Calculated properties

compound & symmetry & case & experiment & theory & remark & result \\
\hline
VIrSi & P-6m2 & - & - & r2SCAN meta-GGA & - & ⟨q$_{Bader}$⟩(V) 1.19 e; ⟨q$_{Bader}$⟩(Ir) -1.71 e; ⟨q$_{Bader}$⟩(Si) 0.52 e \\
tetragonal Au$_{2}$HfIr & P4/mmm & - & - & r2SCAN meta-GGA & - & phonon-induced electrical resistivity parallel to the basal plane at 300 K 28.53 μΩ cm; 300 K lattice-scattering resistivity along c 80.39 μΩ cm; dimensionless electron–phonon coupling λ$_{el}$-ph 0.510; electron mean free path at 300 K 4.326 nm \\
rhombohedral Ca$_{4}$ScSe$_{8}$Y$_{3}$ & R$\bar{3}$m & - & - & r2SCAN meta-GGA & - & Ca 3d partial density of states at the Fermi level per eV per Ca atom 0.29; Y 4d partial density of states at the Fermi level per eV per Y atom 0.99; Sc 3d partial density of states at the Fermi level per eV per Sc atom 1.76; Se 4p partial density of states at the Fermi level per eV per Se atom 0.063 \\
Co3Rh8Ga5 & Pm-3m & double counting: fixed, kelvin: 600 & - & PBEsol+DMFT at 600 K with a fixed double counting, paramagnetic & - & energy gap from paramagnetic DMFT 0.0 eV; largest dynamically screened local magnetic moment along a single axis in the paramagnetic phase (DMFT) 2.00 μB; largest instantaneous local magnetic moment along one axis from DMFT 2.07 μB \\
10H-zinc sulphide & - & V$_\text{S}$, site 2a at 0 0 0.28 & - & r²SCAN with HSE06 band edges & - & trap level E$_{t}$ − E$_{v}$ (2+/0) 1.63 eV; trap depth E$_{c}$ − E$_{t}$ (2+/0) 1.75 eV; trap level E$_{t}$ − E$_{v}$ (0/-) 2.91 eV; trap depth E$_{c}$ − E$_{t}$ (0/-) 0.47 eV; trap level E$_{t}$ − E$_{v}$ (-/2-) 2.98 eV; trap depth E$_{c}$ − E$_{t}$ (-/2-) 0.40 eV \\
orthorhombic CdCu$_{2}$La$_{2}$ & Cmmm & - & - & r2SCAN meta-GGA & - & computed band gap E$_{g}$ 0.0 eV \\
orthorhombic AgAuN$_{2}$Sr$_{4}$ & Amm2 & - & - & r2SCAN meta-GGA & - & ⟨q$_{Bader}$⟩(Sr) 1.38 e; ⟨q$_{Bader}$⟩(Ag) -0.67 e; ⟨q$_{Bader}$⟩(Au) -0.95 e; ⟨q$_{Bader}$⟩(N) -1.94 e \\
tetragonal InLa$_{2}$Zn$_{7}$ & P$\bar{4}$m2 & - & - & r2SCAN meta-GGA & - & NN Zn–Zn separation 2.46 Å; closest Zn–In contact distance 2.67 Å; closest La–Zn contact distance 3.32 Å \\
monoclinic Ag$_{3}$Ge$_{2}$LiO$_{6}$ & P2$_{1}$ & - & - & SevenNet-0 (machine-learned potential) & doubtful: the cell and its end members may not have kept one structure & ΔE$_{mix}$ vs. P212121 Ag$_{2}$GeO$_{3}$ and P212121 Li$_{2}$GeO$_{3}$ 4.845 meV atom⁻¹ \\
cubic Ba$_{2}$FeO$_{6}$Rh & Fm$\bar{3}$m & - & - & r²SCAN+U & - & elastic stiffness C11 263 GPa; elastic stiffness C12 112 GPa; elastic stiffness C44 99.0 GPa \\
monoclinic C$_{6}$H$_{6}$N$_{2}$S & P2$_{1}$/c & - & - & r²SCAN+rVV10 shifted to the HSE06 gap & - & photon energy at which the direct absorption coefficient reaches 1 μm⁻¹ 3.35 eV; computed absorption edge offset above E$_{g}$ 0.03 eV; photon energy at which the direct absorption coefficient reaches 10 μm⁻¹ 3.83 eV; optical absorption coefficient for vertical transitions at a wavelength of 589 nm 0.00 per μm; theoretical maximum power conversion efficiency of a 0.5 μm thick solar cell from direct absorption 1.9 % \\
Ca2ThSi8O20 & I422 & Th on Ca's site, in the growth that favours it most & - & r²SCAN with HSE06 band edges & further charges may be stable & defect formation energy of the +2 charge state for E$_{F}$ at the valence band edge -6.84 eV; defect formation energy of the +1 charge state for E$_{F}$ at the valence band edge -1.47 eV; defect formation energy of the 0 charge state for E$_{F}$ at the valence band edge 4.89 eV \\
YPdGa & P-62m & - & - & r2SCAN meta-GGA & - & Y 4d partial density of states at the Fermi level per eV per Y atom 0.95; Pd 4d partial density of states at the Fermi level per eV per Pd atom 0.19; Ga 4s partial density of states at the Fermi level per eV per Ga atom 0.028; Ga 4p partial density of states at the Fermi level per eV per Ga atom 0.76 \\
L12 CrPt$_{3}$ & - & - & ordered moment = 2.88 μB (for Cr, polarized neutron diffraction) & HISS & - & electronic density of states near the Fermi level (within about 0.4 eV) 0.835 states/eV per atom; electron spin polarization in an energy window around E$_{F}$ 43.97 %; maximum site-projected spin moment 3.661 μB \\
monoclinic Al$_{2}$Ca$_{4}$O$_{11}$Si$_{2}$ & C2 & V$_\text{Si}^{×}$, Si-rich & - & r2SCAN meta-GGA & - & formation energy before geometry optimization 15.49 eV; change in total magnetization 2 μB \\
Sc3C4 & P4/n & - & - & r2SCAN meta-GGA & - & net spin moment 0.0 μB per atom \\